1. PdNiAuIn in Pmmm, orthorhombic: PBEsol+DMFT (remark: doubtful: the k-mesh, or the interpolation on it, may be too coarse) electronic specific heat coefficient C$_{el}$/T 3.184 mJ/(mol K²)
2. 1T-NbS2 in P-3m1: PBEsol+DMFT electronic specific heat coefficient C$_{el}$/T 5.466 mJ/(mol K²); vs measured: NbS2 (phase not stated): Sommerfeld coefficient = 10.71 mJ/(mol K²)
3. NiCu in I4$_{1}$/amd, tetragonal: PBEsol+DMFT electronic specific heat coefficient C$_{el}$/T 8.006 mJ/(mol K²)
4. NbSb in P2$_{1}$3, cubic: PBEsol+DMFT electronic specific heat coefficient C$_{el}$/T 4.636 mJ/(mol K²)
5. Mo$_{2}$Pd$_{3}$Au$_{3}$ in Pmmm, orthorhombic, (1,1) superlattice: PBEsol+DMFT electronic specific heat coefficient C$_{el}$/T 30.064 mJ/(mol K²)
6. Co3BSn in Pm-3m, +2.25% shear strain between [001] and [110]: PBEsol+DMFT electronic specific heat coefficient C$_{el}$/T 8.815 mJ/(mol K²)
7. Nb$_{4}$AuAlC$_{2}$ in P$\bar{6}$m2, hexagonal: PBEsol+DMFT electronic specific heat coefficient C$_{el}$/T 7.720 mJ/(mol K²)
8. NbW2CN2 in Amm2: PBEsol+DMFT electronic specific heat coefficient C$_{el}$/T 5.778 mJ/(mol K²)
9. CrB$_{2}$ in P6$_{3}$/mmc, hexagonal: PBEsol+DMFT electronic specific heat coefficient C$_{el}$/T 3.291 mJ/(mol K²); vs measured: CrB2 (P6/mmm): Sommerfeld coefficient = 13.59 mJ/(mol K²)
10. VCrGaC in P$\bar{3}$m1, trigonal: PBEsol+DMFT electronic specific heat coefficient C$_{el}$/T 6.616 mJ/(mol K²)
11. Ta$_{4}$Mo$_{3}$ in P6/mmm, hexagonal: PBEsol+DMFT electronic specific heat coefficient C$_{el}$/T 17.220 mJ/(mol K²)
12. NbWGe2Si2 in C2/m: PBEsol+DMFT electronic specific heat coefficient C$_{el}$/T 3.918 mJ/(mol K²)
13. Heusler LiRhGa$_{2}$: PBEsol+DMFT electronic specific heat coefficient C$_{el}$/T 3.532 mJ/(mol K²); vs measured: Sommerfeld coefficient = 4.72 mJ/(mol K²)
14. TiVSnS6 in R3: PBEsol+DMFT electronic specific heat coefficient C$_{el}$/T 8.937 mJ/(mol K²)
15. NbW$_{3}$ in P4$_{2}$/mmc, tetragonal: PBEsol+DMFT electronic specific heat coefficient C$_{el}$/T 6.680 mJ/(mol K²)
16. V$_{7}$Rh$_{6}$ in R$\bar{3}$m, rhombohedral: PBEsol+DMFT electronic specific heat coefficient C$_{el}$/T 64.13 mJ/(mol K²)